First-principles data

* rhombohedral SrCd2Br6 (0001) surface (space group R-3), against: CdTe: HSE06, with the vacuum from r2SCAN+rVV10 E_vac − E_VBM (HSE06) 8.01 eV, surface EA (HSE06) 3.81 eV
* trigonal NbVSi (space group P3m1): SCAN atomic volume 15.8 Å3/atom
* chalcopyrite-type AgFeS2: r2SCAN+rVV10 CBM effective mass 1.40 m_0
* monoclinic Ca2CrWO6 (space group C2/m): r2SCAN ρ_calc 6.04 g/cm³, decomposition energy ΔE_d (compound minus competing phases) 44 meV per atom, energy of cohesion 6.05 eV per atom, total DOS at the Fermi energy 0.22 per eV per atom
* trigonal HfTi2C3 (space group P-3m1): WC atomic volume 10.8 Å3/atom
* tetragonal CaRuSi (space group P4/nmm): r2SCAN bulk modulus K 73 GPa
* monoclinic Li5Fe4O9 (space group C2/m): r2SCAN+U ρ_calc 4.23 g/cm³, decomposition energy ΔE_d (compound minus competing phases) 90 meV per atom
* orthorhombic CsZnCl3 (space group Immm): r2SCAN magnetization M 0.00 Bohr magnetons per atom
* trigonal Cr2UO6 (space group P-31m): r2SCAN atomic volume 11.1 Å3/atom [lab value: volume 11.07 Å³/atom (diffraction)]
* InGaN2 (space group R-3m), on the lattice of ScGaN2: optB86b-vdW (remark: doubtful) m_h* (harmonic average over directions) 0.611 m_0
* orthorhombic La(CN2)F (space group Pmmm): HSE06 computed band gap E_g 4.27 eV
* In2GaAs3 (space group I-4m2): PBEsol ρ_calc 5.507 g/cm³, mean nearest-neighbor separation 2.555 Å, lattice constant a 4.204 Å, lattice constant c 17.88 Å, average of the 4 shortest interatomic distances from the As site 2.578 Å
* monoclinic Na3SbO4 (space group P2/c): r2SCAN+rVV10 ρ_calc 4.42 g/cm³, decomposition energy ΔE_d (compound minus competing phases) -104 meV per atom, energy of cohesion 4.07 eV per atom
* ε-HfH2, +0.8% (001) biaxial strain: PBEsol ρλ perpendicular to the c-axis 19.56 10⁻¹⁶ Ω m², ρλ product along [001] 18.34 10⁻¹⁶ Ω m², strain energy per atom 0.701 meV per atom, direction-averaged in-plane stress σ_ip (positive for tension) 1.622 GPa
* tetragonal BaMgMnBi2 (space group P4/nmm): r2SCAN enthalpy of formation -0.65 eV per atom
* hexagonal Y5Ge3 (space group P6_3/mcm): PBEsol lowest plasma frequency ω_p along any direction 1.61 eV, maximum directional plasma frequency ω_p,max 1.75 eV, v_F (rms) 2.19 10⁵ m/s, ρλ figure of merit 42.2 10⁻¹⁶ Ω m², (ρλ)_min (best transport axis) 33.3 10⁻¹⁶ Ω m², (ρλ)_max (worst axis) 48.7 10⁻¹⁶ Ω m²
* WHfSi (space group I4mm): MACE-MPA-0 (machine-learned potential) C44 63.00 GPa, Hill-averaged Poisson ratio 0.343, polycrystalline longitudinal elastic wave velocity v_l 4.411 km s⁻¹, S-wave velocity of the polycrystalline material 2.157 km s⁻¹, Debye characteristic temperature from elastic data 283.6 K
* KF3 (space group R-3m): HSE06 computed smallest direct gap 4.59 eV, ρ_calc 2.57 g/cm³, decomposition energy ΔE_d (compound minus competing phases) 96 meV per atom
* rhombohedral perovskite KNbO3, under an applied pressure of 2 GPa: PBEsol softest optical mode frequency at q = 0 (negative if unstable) 178.9 cm⁻¹, directionally averaged lattice thermal conductivity κ_L at 300 K 8.798 W/m-K, phonon thermal conductivity κ_ph in the plane normal to c at 300 K 8.817 W/m-K, lattice thermal conductivity κ_L along c at 300 K 8.760 W/m-K, lattice thermal conductivity (κ_xx + κ_yy + κ_zz)/3 at 300 K with one isotope per element 8.851 W/m-K [lab value: KNbO3 (orthorhombic, Amm2) at ambient pressure: thermal conductivity 4 W/(m K)]
* tetragonal Nb3Ga2 (space group P4/mbm): r2SCAN+rVV10, from the optical spectrum plasma frequency ω_p of the free electrons 3.74 eV
* tetragonal Mn3Sb2 (space group P4_2/nmc): r2SCAN effective electron mass m_n* in the direction of lowest mass 1.23 m_0, effective electron mass m_n* in the direction of largest mass 1.78 m_0, electron density-of-states effective mass 2.07 m_0, splitting between the lowest and next conduction bands at the conduction band minimum 0.09 eV, minimum CB to CB+1 separation ΔE_min around the CBM 0.02 eV, energy of the lowest opposite-spin conduction state above the conduction band minimum 0.00 eV
* AlTi2O5 (space group Cmcm): r2SCAN, for the best-conducting or the mean polarisation lowest plasmon energy for the electric field along the most conductive direction or averaged over directions 1.38 eV
* Ge4H, 2D sheet, H → Br in the outermost H layer: PBEsol mean nearest-neighbor separation 2.402 Å, thickness between the outermost atoms 15.24 Å, d_NN between a substituted site and the rest of the film 2.319 Å
* KYbLuF6 (space group P-6): r2SCAN magnetization M 0.00 Bohr magnetons per atom
* triclinic KBiP2O7 (space group P1): r2SCAN ρ_calc 4.11 g/cm³, decomposition energy ΔE_d (compound minus competing phases) 27 meV per atom, energy of cohesion 4.93 eV per atom
* orthorhombic KNa(NO2)2 (space group Fddd): r2SCAN atomic volume 15.4 Å3/atom
* triclinic CoFeF6 (space group P-1): r2SCAN+U ρ_calc 3.75 g/cm³, decomposition energy ΔE_d (compound minus competing phases) 5 meV per atom
* cubic CeB6 (space group Pm-3m): PBE atomic volume 10.0 Å3/atom [lab value: volume 10.11 Å³/atom (100 K, diffraction)]
* trigonal PdPtSn2 (space group P-3m1): optB86b-vdW enthalpy of formation -0.57 eV per atom
* hexagonal YRu2 (space group P6_3/mmc), wavelength: 250, thickness: 10: PBE lowest principal plasma energy 3.58 eV, R at 250 nm 53 %, localized surface plasmon resonance quality factor −ε_1/ε_2 at 250 nm 0.55, L* 84, a* (CIE 1976 L*a*b*) 2, b* color value (+ yellow, − blue) 2
* rhombohedral AlBNP (space group R3m): r2SCAN+D3(BJ) computed min. direct gap 2.109 eV
* ZrTiCl2 (space group P3m1): rev-vdW-DF2 atomic volume 20.3 Å3/atom